Compound & Space group & Case & Theory & Remark & Result & observed \\
\hline
triclinic PdAu₂F₆ (palladium gold fluoride) & P-1, #2 & - & DFT-HSE06 & - & high-frequency relative permittivity 4.25; refraction index 2.06; birefringence 0.792; reflectivity below the band gap 0.120; αe 15.6 Å³ per formula unit & - \\
tetragonal intermetallic Hf₂Ru & P4/mmm, #123 & - & DFT-PBEsol & - & length of lattice vector a 3.210 angstrom; cell length c 10.52 angstrom; density 14.03 g cm⁻³; avg. NN distance rNN 2.825 angstrom & - \\
tetragonal AlMgSiBAs₄ & I-4, #82 & - & DFT-HSE06 & - & calculated band-gap energy 1.45 eV & - \\
orthorhombic ordered Cs₁.₅K₀.₅ReN₃ & Aem2, #39 & - & DFT-r2SCAN & - & magnetic moment per atom 0.00 μB/atom & - \\
ZrAu2Ga & I4/mmm & - & DFT-r2SCAN & - & mean atomic volume 18.2 Å³/atom & - \\
orthorhombic Ca₂PdO₄ (calcium palladium oxide) & Cmmm, #65 & - & DFT-PBEsol & - & formation energy -2.06 eV/atom & - \\
cubic Na₂LiFeH₆ (sodium lithium iron hydride) & Fm-3m, #225 & - & LDA (VWN) & doubtful: the run may have ended in a false, metastable or unconverged electronic or spin state & DOS near EF (about ±0.2 eV) 1.315 states/eV per atom; maximum local spin moment 0.000 μB & - \\
tetragonal V₂Ni₉Sb (vanadium nickel antimonide) & P4/mmm, #123 & - & DFT-r2SCAN & - & N(EF) 0.82 per eV per atom & - \\
cubic YP (100)/stannite Cu₂CdSnTe₄ (001) & - & - & r2SCAN+rVV10 & - & shortest distance across the interface 2.25 angstrom; interfacial dipole shift -0.457 eV & - \\
orthorhombic intermetallic Ti₄FeCo & Cmmm, #65 & - & DFT-r2SCAN & metallic, and in good metals electrons carry most of the heat & bulk/shear modulus ratio 1.86; longitudinal sound velocity 6.26 km s⁻¹; transverse sound velocity 3.50 km s⁻¹; Debye sound velocity vD 3.90 km s⁻¹; θ_Debye 477 K; amorphous limit of the lattice thermal conductivity 1.2 W m⁻¹ K⁻¹ & - \\
RbLiBeF4 & P63 & - & DFT-HSE06 & - & calculated minimum vertical gap between the valence and conduction bands 9.24 eV; calculated band gap in the presence of spin-orbit coupling 9.19 eV & - \\
hexagonal InN (indium nitride) & P-6m2, #187 & - & vdW-DF2 & - & lowest zone-centre optic mode frequency (negative when imaginary) -64.10 cm^-1 & - \\
orthorhombic Si₂Te & Cmcm, #63 & - & r2SCAN+rVV10 & - & elastic shear modulus 22 GPa; tensile modulus 54 GPa & - \\
monoclinic BaIn₂As₂ (barium indium arsenide) & P2/m, #10 & at 300 K & r2SCAN+rVV10 & - & heat-carrier mean free path (median) 37 nm; median group speed of heat-conducting phonon modes 1.8 km s⁻¹; median τph (heat carriers) 21 ps & - \\
orthorhombic intermetallic Pt₄AgTiCu₄ & Pmmm, #47 & - & DFT-PBEsol & - & lowest zone-centre optic mode frequency (negative when imaginary) 44.78 cm^-1 & - \\
CsCu5S3 & Pmma & - & DFT-HSE06 & - & calculated minimum vertical gap between the valence and conduction bands 1.26 eV & band gap = 1.41 eV (UV-vis diffuse reflectance) \\
tetragonal intermetallic TaPd₄Cu₃ & I4/mmm, #139 & - & DFT-r2SCAN & - & plasma frequency ωp 3.73 eV; RMS Fermi velocity 4.03 ×10⁵ m/s; ρλ 15.3 ×10⁻¹⁶ Ω m²; smallest intraband plasma frequency 3.55 eV; maximum plasma frequency 3.81 eV; product of bulk resistivity and mean free path (ρ0λ) along the optimal axis 13.3 ×10⁻¹⁶ Ω m² & - \\
trigonal AsTe₂ & P-3m1, #164 & - & optB86b-vdW & - & magnetic moment per atom 0.00 μB/atom & - \\
Ca3Ag7Zn4 & C2/m & - & DFT-r2SCAN & - & Ca 3d PDOS at EF (states/eV/Ca atom) 0.49; Ag 4d PDOS at EF (states/eV/Ag atom) 0.037; Zn 3d PDOS at EF (states/eV/Zn atom) 0.005 & - \\
cubic intermetallic Ti₆ZnSn & Pm-3, #200 & - & DFT-r2SCAN & - & magnetic moment per atom 0.00 μB/atom & - \\
hexagonal PrPdP (praseodymium palladium phosphide) & P6₃/mmc, #194 & - & DFT-r2SCAN & - & mean Pr Bader volume 19.6 Å3; mean Pd Bader volume 20.5 Å3; mean P Bader volume 21.7 Å3 & - \\
triclinic LiMoS₂ (lithium molybdenum sulfide) & P-1, #2 & - & r2SCAN with spin–orbit coupling & The undoped crystal's own electrons and holes change the coefficient by 10 μV/K or more up to 10¹⁹ per cm³ at 900 K, and the second set's often at heavier doping and lower temperature too. Those values hang on the gap, and on giving electrons and holes the same relaxation time. r2SCAN usually makes a gap too narrow. HSE06 gives these bands a gap of 1.59 eV & intrinsic Seebeck coefficient at 600 K -553 μV/K; intrinsic Seebeck coefficient at 900 K -300 μV/K & - \\
trigonal CsBaCrCl₆ (cesium barium chromium chloride) & P312, #149 & - & r2SCAN+U+rVV10 & - & electron occupation of the 5p subshell per cesium atom 6.0; VBM-referenced center of mass of the occupied Cs 5p partial DOS -6.06 eV; electron occupation of the 5p subshell per barium atom 6.0; VBM-referenced center of mass of the occupied Ba 5p partial DOS -10.57 eV; electron occupation of the 3d subshell per chromium atom 4.4; VBM-referenced center of mass of the occupied Cr 3d partial DOS -1.73 eV & - \\
Nb13In3 & Amm2 & - & DFT-r2SCAN & - & r2SCAN resistivity of a square wire of width 8 nm at 300 K, including any spin-orbit correction 81.0 μΩ-cm; electron Drude lifetime τD at T = 300 K from r2SCAN, with spin–orbit correction if any 5.2 fs; electrical resistivity due to phonon scattering at 77 K in the Ziman approximation, using r2SCAN with any correction for spin-orbit interaction 14.31 μΩ-cm; ħω_p (r2SCAN, incl. any SOC correction) 3.32 eV; phonon-limited (1/ρ)(dρ/dT) at T = 300 K 0.357 % per K; resistivity along the most resistive direction divided by that along the least resistive (r²SCAN, any spin-orbit correction included) 1.53 & - \\